Simulation summary

formula; symmetry; system; experiment; theory; result
orthorhombic CoP; -; -; -; BLYP; compression modulus 153 GPa
Ba4Cr2WMoO12; #166; -; -; r²SCAN+U; average volume per atom 13.0 Å³/atom
Pt-Cu compound Pt3Cu2; #83; (110) face, thickness t = 17.2 Å; -; rev-vdW-DF2; work function φ 5.15 eV
MgCuZnCdSe4; #82; -; -; r²SCAN; frequency of the lowest Γ-point optical mode (negative values denote imaginary frequencies) 61.23 cm^-1
Nb-Ir-Pt compound Nb5Ir4Pt; #123; -; -; r²SCAN; absorptive part ε_2 of the interband dielectric function averaged from 800 to 2500 nm 26
Mo2V2STe7; #156; -; -; TASK; theoretical band gap 0.00 eV
CaPd3Zn2; P6/mmm; -; -; r²SCAN; "reflectivity for light of wavelength 450 nm 61 %; reflectivity for light of wavelength 550 nm 64 %; reflectivity for light of wavelength 633 nm 58 %; reflectivity for light of wavelength 650 nm 58 %"
Ag2SiSe3; Cmc21; -; -; HSE06+SOC; relaxation-time-normalized electrical conductivity of the undoped crystal at 900 K 0.00053 ×10¹⁸ per Ω m s
RuAl(110)/As(0001); -; -; -; r²SCAN+rVV10; "interfacial work of separation 2.01 J/m2; shortest interatomic distance across the interface 2.37 Å; work function difference (RuAl minus As) 0.40 eV"
pyrochroite Mn(OH)2; -; -; -; r²SCAN+U+rVV10; "conduction-band density-of-states effective mass 0.42 m₀; N_c at room temperature 6.8e+18 cm⁻³; ΔE to next CB (same spin) 2.18 eV; hole effective mass m_h* 14 m₀; hole density-of-states effective mass 23 m₀; VB effective density of states at room temperature 2.9e+21 cm⁻³"
Sr-Au-In compound Sr2Au7In; #115; -; -; r²SCAN; "d_NN(Au–Au) 2.68 Å; Au–In nearest-neighbor distance 2.84 Å; Sr–Au nearest-neighbor distance 3.24 Å"
CaGeO3; #15; 600 K; -; r²SCAN; "wavenumber below which modes carry 50% of the heat in a polycrystal with 100 nm grains 84 cm^-1; wavenumber below which modes carry 90% of the heat in a polycrystal with 100 nm grains 309 cm^-1"
Ti-Rh-Au compound Ti2Rh2Au; #127; -; -; r²SCAN; "per-atom electron population of the occupied Ti(3d) states 2.8; occupied Ti 3d band center relative to the Fermi level -2.33 eV; per-atom electron population of the occupied Rh(4d) states 8.3; occupied Rh 4d band center relative to the Fermi level -3.08 eV; per-atom electron population of the occupied Au(5d) states 9.6; occupied Au 5d band center relative to the Fermi level -4.74 eV"
Mg-Nb-Pt compound Mg3NbPt12; #123; -; -; r²SCAN; maximum ρλ over the transport axes 19.5 ×10⁻¹⁶ Ω m²
ferroelectric orthorhombic ZrO2; -; Ba_Zr defect; -; HSE; "(-2/0) CTL above the VBM 1.62 eV; (-2/0) CTL below the CBM 3.88 eV"
Ca-Pd compound Ca2Pd17; #166; -; -; r²SCAN; "partial DOS of Ca 3d states at E_F per eV and Ca atom 0.10; partial DOS of Pd 4d states at E_F per eV and Pd atom 1.16"
Sc3HfTi2N6 (scandium hafnium titanium nitride); #12; -; -; r²SCAN; "partial DOS of Sc 3d states at E_F per eV and Sc atom 0.26; partial DOS of Hf 5d states at E_F per eV and Hf atom 0.29; partial DOS of Ti 3d states at E_F per eV and Ti atom 1.01; partial DOS of N 2p states at E_F per eV and N atom 0.091"
Cs2Mn3Te4 (cesium manganese telluride); #72; -; -; r²SCAN+SOC; "magnetocrystalline anisotropy coefficient 0.32 MJ/m³; magnetocrystalline anisotropy (MCA) 0.21 meV per magnetic atom"
CaAgZn; Imm2; -; -; r²SCAN; "ε_2^inter(3 eV) 4.3; ε_2^inter(5 eV) 3.6"
RbNa2AuO2 (rubidium sodium gold oxide); #58; -; -; r²SCAN; "per-atom electron population of the occupied Rb(4p) states 6.0; VBM-referenced center of mass of the occupied Rb 4p partial DOS -10.73 eV; per-atom electron population of the occupied Au(5d) states 9.4; VBM-referenced center of mass of the occupied Au 5d partial DOS -3.23 eV; per-atom electron population of the occupied O(2p) states 5.2; VBM-referenced center of mass of the occupied O 2p partial DOS -1.72 eV"
Y5Mg4Ru; P4/mmm; -; -; r²SCAN; ρ_calc 4.12 g/cm3
C4H8I4Sn; #114; at 4.5 gigapascals; C4H8I4Sn (P-421c) at ambient pressure: volume = 19.25 Å³/atom (298 K, diffraction); optPBE-vdW; average volume per atom 15.7 Å³/atom
mullite-type YbMn2O5; -; -; -; r²SCAN+U; "largest sphere-integrated spin magnetisation 3.25 Bohr magnetons; splitting between spin-up and spin-down bands averaged over the top 1 eV of filled states 0.012 eV; mean spin-splitting energy over the first 1 eV of the unoccupied bands 0.004 eV; maximum current spin polarization 25 %"
Ba2Zn3InGa4; P-4m2; -; -; r²SCAN; "free-carrier plasma frequency 4.88 eV; rms Fermi velocity ⟨v_F²⟩^(1/2) 7.37 ×10⁵ m/s; interconnect figure of merit ρλ 16.0 ×10⁻¹⁶ Ω m²; ω_p,min 3.72 eV; maximum plasma frequency 5.37 eV; resistivity × MFP along the best axis 13.1 ×10⁻¹⁶ Ω m²"
Be2C; Fm-3m; Li on Be's site, in the growth that favours it most; -; r²SCAN with HSE06 band edges; formation energy with the Fermi level at midgap 0.51 eV
Al2SeO6; #58; -; -; r²SCAN; "effective mass of electrons along the crystallographic b axis 0.60 m₀; electron effective mass along [001] 0.71 m₀; electron effective mass along the a axis 1.0 m₀"
Mg-In-Bi compound Mg8InBi6; #148; -; -; r²SCAN+rVV10; density of states at the Fermi level with spin-orbit coupling 0.35 per eV per atom
BaSnO3(100) with a XeF2(101) overlayer; -; -; -; r²SCAN+rVV10 with HSE06 band edges; "valence-band offset (XeF2 minus BaSnO3) -2.11 eV; conduction-band offset (XeF2 minus BaSnO3) -0.817 eV"
Hf-Cu compound Hf3Cu; #223; -; -; r²SCAN; "partial DOS of Hf 5d states at E_F per eV and Hf atom 1.17; partial DOS of Cu 3d states at E_F per eV and Cu atom 0.12"
Rb4Hf4Ge3O16; #160; -; -; r²SCANh; "theoretical E_g^dir 4.35 eV; ρ_calc 4.60 g/cm3; energy above the convex hull of competing phases 56 meV atom⁻¹"
Y2GaAs; Cmcm; -; -; GGA-PBEsol; "ρ_calc 5.65 g/cm3; energy above the convex hull of competing phases 11 meV atom⁻¹; N(E_F) 0.49 per eV per atom"
Nb3Se8Cl4; #2; -; -; r²SCAN+rVV10; theoretical band gap 0.47 eV